1. I3Cl (space group Cmc2_1): r2SCAN+rVV10 hull distance 81 meV per atom, crystal binding energy relative to isolated atoms 1.47 eV per atom, D_calc 3.70 g/cm³, formation energy E_f calculated with spin–orbit coupling (SOC) -0.062 eV per atom
2. In2TiCl5 (space group Cm): r2SCAN+U+rVV10 hull distance 70 meV per atom, D_calc 3.07 g/cm³
3. Mg7Pd2Ag (space group P3m1): DFT-r2SCAN NN Mg–Pd separation 2.58 Å, NN Mg–Ag separation 2.71 Å, distance between nearest magnesium atoms 2.84 Å
4. Cu2U3Se7 (space group P63): DFT-r2SCAN crystal binding energy relative to isolated atoms 4.74 eV per atom, D_calc 8.52 g/cm³, formation energy E_f calculated with spin–orbit coupling (SOC) -1.247 eV per atom
5. glassy Al0.4286O0.4286N0.1429, V_Al center, mean over sites: DFT-HSE06 (remark: this method failed its lab check in oxides; a learned potential made the glass) double acceptor level (−/2−) above E_v 1.97 eV, double acceptor level (−/2−) below E_c 2.60 eV, triple acceptor level (2−/3−) above E_v 2.41 eV, triple acceptor level (2−/3−) below E_c 2.16 eV, transition level (−/3−) above E_v 2.19 eV, transition level (−/3−) below E_c 2.38 eV
6. Ca3Ni3Cu (space group Cmcm): DFT-r2SCAN plasma frequency ω_p 2.99 eV, Fermi-surface rms average of v_F 3.25 ×10⁵ m/s, ρλ 19.2 ×10⁻¹⁶ Ω m², minimum unscreened plasma frequency 2.70 eV, largest principal plasma frequency 3.29 eV, best-axis ρλ 15.7 ×10⁻¹⁶ Ω m²
7. NaPuVBr6 (space group P-31c): r2SCAN+U+rVV10 site-resolved magnetic moment (Pu) 4.82 Bohr magnetons, site-resolved magnetic moment (V) 2.58 Bohr magnetons
8. NaCeSn2Br8 (space group P2/m): r2SCAN+U shifted to the HSE06 gap direct absorption onset at α = 1 μm⁻¹ 3.78 eV, calculated absorption onset relative to the band gap 0.41 eV, direct absorption onset at α = 10 μm⁻¹ 4.54 eV, direct-transition absorption coefficient α(589 nm) 0.00 per μm, ideal solar cell efficiency η (thickness L = 0.5 μm, direct absorption) 0.4 %
9. chalcopyrite ZnSnP2 (space group I-42d): DFT-r2SCAN electron occupation of the 3d subshell per zinc atom 10, normalized first moment of the occupied Zn 3d projected density of states about the VBM -6.85 eV, electron occupation of the 5s subshell per tin atom 1.3, normalized first moment of the occupied Sn 5s projected density of states about the VBM -8.38 eV, electron occupation of the 5p subshell per tin atom 2.2, electron occupation of the 3p subshell per phosphorus atom 4.1
10. AgAlS2(101)/cubic SrZrO3(110) heterojunction, coincidence cell 2: r2SCAN+rVV10 with HSE06 band edges valence band discontinuity ΔE_v (positive if higher in AgAlS2) 2.17 eV, conduction band discontinuity ΔE_c (positive if higher in AgAlS2) 0.513 eV
11. ordered ZnGe0.5Si0.5N2 (space group I-42m): B3PW91 calculated electronic band gap 3.5 eV
12. Rb2KTl3Cl6 (space group C2/m): r2SCAN+rVV10 constant-volume specific heat (Cv, 298 K) 0.284 J/(g K)
13. K3USb2Se6 (space group C2/m): r2SCAN+rVV10 shifted to the HSE06 gap calculated absorption onset relative to the band gap 0.26 eV, direct absorption onset at α = 10 μm⁻¹ 1.60 eV, direct-transition absorption coefficient α(589 nm) 9.4 per μm, ideal solar cell efficiency η (thickness L = 0.5 μm, direct absorption) 26.0 %
14. RbVBr3 (space group P63cm): r2SCAN+U+rVV10 largest spin magnetic moment in an atom-centered sphere 2.54 Bohr magnetons, average spin splitting in the highest 1 eV of occupied states 0.002 eV, average spin splitting within 1 eV above the conduction band minimum 0.007 eV, ΔE (lowest non-altermagnetic order minus lowest altermagnetic order) 0.0 meV per magnetic atom; vs experiment: ordered moment = 1.53 μB (for V, neutron diffraction)
15. half-Heusler ZrRhSb: DFT-r2SCAN C11 237 GPa, C12 104 GPa, C44 71.1 GPa
16. Li3PaSe4 (space group P2/c): r2SCAN + spin-orbit coupling r2SCAN band gap with spin-orbit coupling 1.41 eV
17. SrSn2O3 (010) surface (space group Pcca), outermost layer 2 Sn, subsurface 3 O: r2SCAN+rVV10 cleavage energy 9.6 meV Å⁻², average surface stress (f_xx + f_yy)/2 (positive in tension) 0.0 N/m
18. MgCd3S4 (space group P-43m), Cd on Mg's site, in the growth that favours it most: r2SCAN+rVV10 with HSE06 band edges formation energy ΔE_f with the Fermi level at the center of the bandgap -0.07 eV
19. α-SnF2 (space group C2/c): DFT-r2SCAN hull distance 0.0 meV per atom, crystal binding energy relative to isolated atoms 4.07 eV per atom, D_calc 4.93 g/cm³, formation energy E_f calculated with spin–orbit coupling (SOC) -2.391 eV per atom; vs experiment: cohesive energy = 3.81 eV per atom (heats of formation), density = 4.87 g/cm³ (monoclinic, single crystal), formation enthalpy = -672.1 kJ/mol (at 298 K, by solution calorimetry)
20. Pt4Zn3Ga (space group Pmmm): optB86b-vdW formation energy -0.6 eV per atom
21. Cs3Ta(O2)4 (space group I-42m): DFT-HSE06 optical dielectric constant 2.67, refractive index n 1.63, birefringence δ 0.020, below-gap reflectance 0.058, α_e 19.5 Å³ per formula unit
22. SrGeSe2 (space group Pmc2_1), on the lattice of SrSnSe2: DFT-r2SCAN (remark: doubtful) hole eff. mass (directional harmonic avg.) 0.517 m0
23. Hf0.9B0.1O1.95 gate dielectric on GaN: DFT-r2SCAN (remark: a learned potential made the glass) density of the dielectric 8.177 g/cm³, ε_∞ of the gate dielectric 3.828
24. GdCu2P2 (space group I4/mmm): DFT-r2SCAN mean density of states in a window of roughly ±0.2 eV centred on E_F 0.302 states/eV per atom, spin polarisation of the electronic states near the Fermi level 3.69 %, highest spin moment of any atom 6.783 Bohr magnetons